Calculated properties

At the r2SCAN meta-GGA level, monoclinic HfSnSi₂CGe₃ in #8 shows a unit cell dimension a of 13.46 angstrom, a b of 3.881 angstrom, a lattice constant c of 6.228 angstrom, a density of 6.009 g/cm³, a mean nearest-neighbor separation of 2.231 angstrom and an interaxial angle β in the conventional cell of 97.79 °.
At the r2SCAN meta-GGA level, tetragonal CoNiCu₅ in #107 shows a unit cell dimension a of 2.497 angstrom and a lattice constant c of 25.15 angstrom.
According to r2SCAN meta-GGA, trigonal Li₂PbF₆ in #162 has a unit cell dimension a of 4.991 angstrom, a lattice constant c of 4.657 angstrom, a density of 5.537 g/cm³ and a mean nearest-neighbor separation of 1.998 angstrom. As measured, it has a = 5.011 Å (293 K, powder X-ray diffraction).
At the r2SCAN meta-GGA level, monoclinic Ta₂Nb₂Pt in #8 shows a unit cell dimension a of 10.11 angstrom, a b of 3.400 angstrom, a lattice constant c of 7.145 angstrom, a density of 14.19 g/cm³, a mean nearest-neighbor separation of 2.807 angstrom and an interaxial angle β in the conventional cell of 134.9 °.
At the r2SCAN meta-GGA level, Ge incorporated on the Sb sublattice in trigonal K₂Pb₂AsSb in #156 (1 of 4 replaced) shows a unit cell dimension a of 4.412 angstrom, a lattice constant c of 12.53 angstrom, a mean dopant-site bond length (CN = 3) of 2.813 angstrom and a lattice volume change on a per-atom basis of -1.769 %.
According to LAK, monoclinic Eu₂O₂(SO₄) in #15 has a unit cell dimension a of 13.964 angstrom, a b of 4.211 angstrom, a lattice constant c of 8.182 angstrom and a unit-cell angle β of 107.46 °.
According to r2SCAN+D3(BJ), rhombohedral SbGaSeTe₂ in #160 (at a pressure of 4 GPa) has a unit cell dimension a of 3.972 angstrom, a lattice constant c of 28.05 angstrom, a density of 6.832 g/cm³, a mean nearest-neighbor separation of 2.795 angstrom, a shortest bond length from Sb to its first coordination sphere of 2.909 angstrom and a longest Sb–neighbour distance in the first coordination sphere of 2.930 angstrom.
At the HSEsol level, RbInS2 in C2/c shows a unit cell dimension a of 11.059 angstrom, a b of 11.058 angstrom, a lattice constant c of 15.526 angstrom and a unit-cell angle β of 100.30 °. In the lab, it shows a = 11.065, b = 11.064, c = 15.58 Å (single crystal, 153 K, single-crystal X-ray diffraction, on the paper's own axes).
At the r2SCAN meta-GGA level, Zr substituting for Al in theta-Al2Cu in I4/mcm (25% Zr) shows a unit cell dimension a of 5.998 angstrom, a lattice constant c of 5.240 angstrom, a mean dopant-site bond length (CN = 15) of 3.026 angstrom and a lattice volume change on a per-atom basis of 8.250 %.
According to DFT (PBEsol), BaSn2Te3 in P-3m1 has a unit cell dimension a of 4.588 angstrom, a lattice constant c of 11.43 angstrom, a density of 6.040 g/cm³, a mean nearest-neighbor separation of 3.227 angstrom and a minimum atomic pair distance r_min of 3.185 angstrom.
According to r2SCAN meta-GGA, MgHgSe2 in I-42d has a unit cell dimension a of 6.043 angstrom and a lattice constant c of 12.19 angstrom.
At the r2SCAN meta-GGA level, tetragonal LaIr₂B₂N in #139 (ε_[001] = -0.8%, uniaxial) shows a unit cell dimension a of 3.904 angstrom, a lattice constant c of 10.05 angstrom, a density of 12.12 g/cm³, a mean nearest-neighbor separation of 1.933 angstrom, a shortest bond length from N to its first coordination sphere of 1.471 angstrom and a longest N–neighbour distance in the first coordination sphere of 1.471 angstrom.
At the r2SCAN meta-GGA level, orthorhombic WCu₆Al₅ in #65 (remark: doubtful: the k-mesh, or the interpolation on it, may be too coarse) shows a unit cell dimension a of 4.056 angstrom, a b of 12.64 angstrom and a lattice constant c of 6.166 angstrom.
At the r2SCAN meta-GGA level, Pb substituting for In in La3RhIn3Si2 in P31m (1 in 9) shows a unit cell dimension a of 7.498 angstrom, a lattice constant c of 4.506 angstrom, a mean dopant-site bond length (CN = 12) of 3.253 angstrom and a lattice volume change on a per-atom basis of 0.699 %.
According to DFT (PBEsol), Sn substituting for Fe in ε-FeSi in P213 (6.25% Sn) has a unit cell dimension a of 4.459 angstrom, a mean dopant-site bond length (CN = 13) of 2.657 angstrom and a lattice volume change on a per-atom basis of 3.805 %.